NaMgBO3 (C2/c, No. 15) / r2SCAN / mean linear thermal expansion at 300 K: 15.8 ppm/K / fully quasi harmonic thermal expansion at 300 K: 17.8 ppm/K / mean Gruneisen parameter at 300 K: 1.50 / thermal pressure at 300 K: 4.2 MPa/K / zero point swelling: 1.28 % of volume / volume at 300 K: 10.11 Å³/atom; vs experiment: volume = 10.02 Å³/atom (295 K, diffraction)